1. orthorhombic Ga2 Rh1 Sc1 in Cmcm: r²SCAN interband ε2 (3 eV) 12, interband ε2 (5 eV) 9.0
2. monoclinic Ge2 La6 Si1 Te3 in C2/m: HSE calculated band gap 0.00 eV
3. Ba5Nb4O15 in P-3m1: r²SCAN shifted to the HSE06 gap refractive index at 589 nm (across c) 2.22, refractive index at 589 nm (along c) 2.12
4. zinc-blende ZnSe in F-43m: Stillinger-Weber (force field) volume 22.8 Å³/atom; vs lab value: volume = 22.55 Å³/atom (diffraction)
5. rhombohedral ordered CdTe0.25Se0.75 in R3m: r²SCAN+rVV10 (remark: without LO-TO splitting) highest zone-center phonon frequency 197 cm-1
6. 2H-tungsten(IV) selenide in P63/mmc, phosphorus-for-selenium substitution next to a missing tungsten atom: HSE (remark: P_Se–v_W(-3) may not be converged; P_Se–v_W can rearrange into a lower defect; another spin is within 0.1 eV) net spin moment (charge -3) 0 μB
7. double perovskite barium erbium niobate: r²SCAN (remark: has imaginary modes; without LO-TO splitting) highest zone-center phonon frequency 812 cm-1
8. Al3O3N in Pnma, holes: HSE06 + SOC highest power factor over relaxation time (300 K) 12 ×10¹⁰ W/(m K² s), highest power factor over relaxation time (600 K) 31 ×10¹⁰ W/(m K² s), highest power factor over relaxation time (900 K) 46 ×10¹⁰ W/(m K² s)